Crystal & Symmetry & Case & Functional & Remark & Result & experiment \\
\hline
Li3DyHo2Te6 & #12 & - & r²SCAN+rVV10 & - & effective mass of electrons along the crystallographic a axis 0.36 m_e; electron mass parallel to the b-axis 0.36 m_e; m_e* (⊥ ab) 0.49 m_e & - \\
Lu5Zr3Co16 & #156 & - & r2SCAN & - & net spin moment 0.78 Bohr magnetons per atom & - \\
BaAg2SnTeSe3 & #1 & - & r²SCAN+rVV10 and r²SCAN & signs depend on the cell's orientation & piezoelectric stress constant (e21) 0.17 C/m2; piezoelectric stress constant (e22) 0.24 C/m2; piezoelectric stress constant (e23) 0.06 C/m2; piezoelectric stress constant (e24) 0.00 C/m2; piezoelectric stress constant (e25) -0.05 C/m2; piezoelectric stress constant (e26) -0.11 C/m2 & - \\
BaAl2ZrO6 & I4/mmm & - & r2SCAN & - & net spin moment 0.00 Bohr magnetons per atom & - \\
SrRu2Sn3 & #63 & - & r2SCAN & - & Fermi-level DOS projected onto Sr 4d orbitals (per eV per Sr atom) 0.45; Fermi-level DOS projected onto Ru 4d orbitals (per eV per Ru atom) 0.86; Fermi-level DOS projected onto Sn 5s orbitals (per eV per Sn atom) 0.028; Fermi-level DOS projected onto Sn 5p orbitals (per eV per Sn atom) 0.29 & - \\
NpHICl & #160 & - & r²SCAN+rVV10 & - & magnitude of the Np spin magnetic moment with spin-orbit coupling 3.23 Bohr magnetons & - \\
Imma BaPbO3 (110)/Fm-3m ZrO2 (111) heterojunction, coincidence cell 3 & - & - & r²SCAN+rVV10 with HSE06 band edges & - & hole barrier from BaPbO3 into ZrO2 0.394 eV; electron barrier from ZrO2 into BaPbO3 -4.08 eV & - \\
PdSb2F12 (palladium hexafluoroantimonate) & #2 & holes & HSE06 + SOC & The holes are so heavy that they may hop rather than move in bands, which the calculation assumes & Seebeck coefficient S at T = 300 K and doping concentration 1e+18 cm⁻³ 792 uV/K; Seebeck coefficient S at T = 300 K and doping concentration 1e+19 cm⁻³ 594 uV/K; Seebeck coefficient S at T = 300 K and doping concentration 1e+20 cm⁻³ 395 uV/K; Seebeck coefficient S at T = 300 K and doping concentration 1e+21 cm⁻³ 189 uV/K & - \\
Mn2Pd2PtAu2 & #12 & - & r²SCAN + SOC & - & Pd orbital magnetic moment (spin quantization axis along b) 0.010 Bohr magnetons & - \\
Ag2CdSiTeSe3 & #8 & - & r²SCAN+rVV10 and r²SCAN & - & 11 component of the elastic stiffness tensor in Voigt notation 78.4 GPa; 12 component of the elastic stiffness tensor in Voigt notation 32.8 GPa; 13 component of the elastic stiffness tensor in Voigt notation 44.4 GPa; 22 component of the elastic stiffness tensor in Voigt notation 68.2 GPa; 23 component of the elastic stiffness tensor in Voigt notation 41.5 GPa; 33 component of the elastic stiffness tensor in Voigt notation 61.3 GPa & - \\
SbO(AsO4) & #19 & Sb-site Si (Si_Sb) & DD-RSH-CAM & - & (1+/0) donor level above the valence band 2.51 eV; (1+/0) donor level below the conduction band 3.79 eV; (0/1−) acceptor level above the valence band 3.20 eV; (0/1−) acceptor level below the conduction band 3.11 eV & - \\
GeV2O6 & #12 & - & r²SCAN+U & - & formation energy -2.24 eV/atom & - \\
ordered In0.25Al0.75N & #8 & N antisite on the In site (N_In) & r²SCAN with HSE06 band edges & - & (1+/0) donor level above the valence band 1.65 eV; (1+/0) donor level below the conduction band 1.85 eV; (0/1−) acceptor level above the valence band 2.27 eV; (0/1−) acceptor level below the conduction band 1.24 eV & - \\
MoO2Br2 & Cc & - & r²SCAN+rVV10 & - & 46 component of the elastic stiffness tensor in Voigt notation -3.1 GPa & - \\
KSmPdO3 & #12 & temperature: 300 K & r2SCAN & - & median mean free path of heat-carrying phonons 35 nm; median v_g of heat-carrying phonons 2.9 km/s; thermal-conductivity-weighted median phonon lifetime 11 ps & - \\
CdPb2O2At2 & #12 & - & r²SCAN+rVV10 & - & distance to the convex hull 2 meV per atom; mass per unit volume 8.77 g/cm^3; formation energy with SOC -0.882 eV/atom & - \\
BiYF6 & Fm-3m & - & r2SCAN & - & formation energy -3.44 eV/atom & - \\
C6H20Cl2N4O4S & #15 & - & r²SCAN+rVV10 & - & average QTAIM charge of C 0.26 e; average QTAIM charge of H 0.19 e; average QTAIM charge of O -1.44 e; average QTAIM charge of N -0.75 e; average QTAIM charge of S 4.04 e; average QTAIM charge of Cl -0.27 e & - \\
Ga2SnSe4 & Cccm & (001) surface, ending in half a plane of Sn over Se, from the bulk band edges & r²SCAN+rVV10 & - & VBM depth below vacuum 5.29 eV & - \\
ordered CrSI0.5Br0.5 & #25 & temperature: 300 K & r²SCAN+rVV10 & - & median v_g of heat-carrying phonons along the direction of lowest κ 0.86 km/s; median phonon scattering time for heat-carrying modes in the direction of poorest heat conduction 25 ps & - \\
tetragonal inverse spinel magnesium orthostannate (0 0 1) surface & - & outermost layer half a layer of Mg, subsurface MgSnO4, from the bulk band edges & HSE06 & - & VBM depth below vacuum 7.28 eV & - \\
LiZn2GaS4 & #121 & - & optB88-vdW & - & volume per atom 20.5 Å3/atom & - \\
TiMoCN & #160 & - & r2SCAN & - & formation energy -0.88 eV/atom & - \\
fluorite-type AuIn2 & - & - & r2SCAN & - & volume per atom 23.6 Å3/atom & volume 22.91 Å³/atom (diffraction) \\
MgRu5 & #193 & - & r2SCAN & the magnetic order is undecided & net spin moment 0.00 Bohr magnetons per atom & - \\
Bi2O2(SO4) & C2/c & Pb on Bi's site & r²SCAN with HSE06 band edges & - & (1+/1−) transition level above the valence band 0.96 eV; (1+/1−) transition level below the conduction band 3.08 eV & - \\
chalcopyrite magnesium silicon diphosphide & - & - & LDA & - & volume per atom 20.3 Å3/atom & volume 20.65 Å³/atom (diffraction) \\
C20H20N2O8Zn & #2 & - & r²SCAN+rVV10 & - & N 2p electron count per atom (filled states) 3.4; centre of gravity of the occupied N 2p states with respect to the top of the valence band -4.88 eV; H 1s electron count per atom (filled states) 0.6; centre of gravity of the occupied H 1s states with respect to the top of the valence band -6.46 eV; Zn 3d electron count per atom (filled states) 10; centre of gravity of the occupied Zn 3d states with respect to the top of the valence band -4.67 eV & - \\
C7H7CuNO6 & #15 & - & r²SCAN+rVV10 & - & mean N Bader volume 12.2 Å³; mean H Bader volume 3.0 Å³; mean Cu Bader volume 9.5 Å³; mean C Bader volume 7.9 Å³; mean O Bader volume 15.8 Å³ & - \\
C30H41KO6Si & #160 & - & r²SCAN+rVV10 & - & average QTAIM charge of K 0.88 e; average QTAIM charge of H 0.00 e; average QTAIM charge of Si 2.86 e; average QTAIM charge of C 0.11 e; average QTAIM charge of O -1.14 e & - \\
Gd3LuV4O16 & #21 & - & r2SCAN & - & volume magnetization μ_0M 0.25 T & - \\
La2Au4Ag3 & - & (001) film, about 7 Å thick (on the ordered crystal's own axes), with Pt for the outermost Au & HSE06 & doubtful & density of states within about 0.2 eV of the Fermi energy 0.399 states/eV per atom & - \\